Calculated properties

Sr2GaAlSe5 (Cmc21); r2SCAN+rVV10; mean Bader basin volume V$_{Bader}$ of Sr: 19.0 Å³; mean Bader basin volume V$_{Bader}$ of Ga: 13.8 Å³; mean Bader basin volume V$_{Bader}$ of Al: 6.7 Å³; mean Bader basin volume V$_{Bader}$ of Se: 33.4 Å³
SnIn$_2$Br$_6$ (R3); r2SCAN+rVV10 shifted to the HSE06 gap; optical absorption edge at 1 μm⁻¹ (direct transitions only): 3.23 eV; calculated optical absorption onset relative to E$_g$: 0.53 eV; optical absorption edge at 10 μm⁻¹ (direct transitions only): 4.00 eV; direct-transition absorption coefficient α(589 nm): 0.00 per μm; maximum theoretical PV efficiency for a 0.5-micrometer-thick absorber (direct absorption only): 2.0 %
Lu$_2$AgAsSe$_2$ (I$\bar{4}$m2); optB88-vdW; mean atomic volume: 30.5 Å³/atom
dialuminum tritelluride (Al$_2$Te$_3$) (Cc); r2SCAN+rVV10; K/μ: 1.57; speed of sound (longitudinal): 3.52 km s⁻¹; transverse wave speed c$_T$: 2.06 km s⁻¹; v$_m$: 2.29 km s⁻¹; characteristic Debye temperature Θ: 215 K; lower limit of lattice thermal conductivity: 0.42 W/m·K
In$_3$PtMg$_3$Ge$_2$ (P$\bar{6}$2m); r2SCAN; Pt 5d projected DOS at the Fermi level (states/eV per Pt atom): 0.040; In 5s projected DOS at the Fermi level (states/eV per In atom): 0.028; In 5p projected DOS at the Fermi level (states/eV per In atom): 0.13; Ge 4s projected DOS at the Fermi level (states/eV per Ge atom): 0.007; Ge 4p projected DOS at the Fermi level (states/eV per Ge atom): 0.34
chromium silicon tritelluride (CrSiTe$_3$) (R$\bar{3}$), ε = +2.4% along [1$\bar{1}$00], all other strain components zero; PET-OMat-S+D3(BJ) (machine-learned potential) (remark: without LO-TO splitting); highest optical phonon frequency at Γ: 499 cm-1 [experiment: unstrained CrSiTe3 (R-3): highest zone-centre phonon = 518.4 cm⁻¹ (single crystal, high-resolution Raman)]
AlFeCu$_2$O$_4$ (P$\bar{3}$m1), T = 600 K; r2SCAN+U; phonon thermal conductivity: 12 W/m·K; lattice thermal conductivity without isotope scattering: 12 W/m·K; lattice thermal conductivity at a grain size of 100 nm: 8.0 W/m·K; phonon thermal diffusivity D$_{ph}$: 3.4 mm²/s; volumetric heat capacity at constant volume: 3.60 MJ/(m³ K); heat-capacity-weighted anharmonic phonon linewidth as a percentage of frequency: 4.5
SnGe$_4$C (P3m1); PBEsol; E$_{form}$: 0.53 eV atom⁻¹
F-43m CdSe(110) on I4/mmm Bi2O2Se(103); r2SCAN+rVV10 with HSE06 band edges; valence band offset (film relative to the substrate): 0.0443 eV; conduction band offset (film relative to the substrate): 0.486 eV
C$_8$H$_{11}$NO$_2$S (P$\bar{1}$); r2SCAN+rVV10; S NQCC (absolute value): 6.30 MHz; highest S NQR frequency: 3.23 MHz
GaCdPS (P3m1); r2SCAN; mean atomic volume: 22.5 Å³/atom
AgNbP$_2$O$_8$ (C2/m); r2SCAN; E$_{form}$: -2.27 eV atom⁻¹
In4Se3S (P63mc); r2SCAN+SOC (remark: The undoped crystal's own electrons and holes change the coefficient by 10 μV/K or more up to 10¹⁸ per cm³ at 900 K, and the second set's often at heavier doping and lower temperature too. Those values hang on the gap, and on giving electrons and holes the same relaxation time. r2SCAN usually makes a gap too narrow. HSE06 gives these bands a gap of 1.25 eV); undoped electrical conductivity over relaxation time at 600 K: 0.00049 ×10¹⁸ per Ω m s; undoped electrical conductivity over relaxation time at 900 K: 0.017 ×10¹⁸ per Ω m s
BeZn4S4Se (Imm2); r2SCAN; electron band mass: 0.21 m_0
In$_3$MgLa$_{12}$(100) (P4/mmm), 8 La termination above La$_4$MgIn$_3$; r2SCAN; work function: 3.00 eV
MgTe(10$\bar{1}$0) [P6$_3$mc] on top of SnS(100) [Pnma]; r2SCAN+rVV10; work of separation W$_{sep}$: 0.30 J/m2; minimum interfacial distance: 2.55 angstrom; interfacial dipole: 1.16 eV
C24H28Co2 (P-1); r2SCAN+rVV10; E$_{form}$: -0.01 eV atom⁻¹
Mn$_2$NbTe$_6$ (C2/m), +1.6% equibiaxial strain in (010), other strain components zero; HSEsol; calculated band-gap energy: 0.00 eV
amorphous Si70Sr30 oxynitride with 18% N; r2SCAN+rVV10 (remark: a learned potential made the glass); optical relative permittivity ε$_{opt}$: 2.78; static dielectric constant (electronic + ionic): 8.53
MoW$_3$S$_8$ (Imm2); rev-vdW-DF2; m$_h$* (harmonic average over directions): 0.720 m_0
La2TbTiO6 (Ibca); r2SCAN+U (remark: 4f moments left out; the magnetic order is undecided); maximum local magnetic moment: 0.70 μB; μ$_{0M}$: 0.00 T; FM stabilisation energy against the most favourable competing order: 0.0 meV per magnetic atom
Ga$_3$Cu$_3$Mo (R$\bar{3}$m); r2SCAN; density: 7.74 g/cm3; energy relative to the most stable decomposition products: 143 meV/atom; cohesive energy: 3.70 eV atom⁻¹; electronic DOS g(E$_F$): 0.40 per eV per atom
Sr$_2$SeS (R3m); r2SCAN+rVV10; E$_{form}$: -2.34 eV atom⁻¹
GdNa$_9$Ge$_4$S$_{12}$ (C2); r2SCAN; μ$_{0M}$: 0.14 T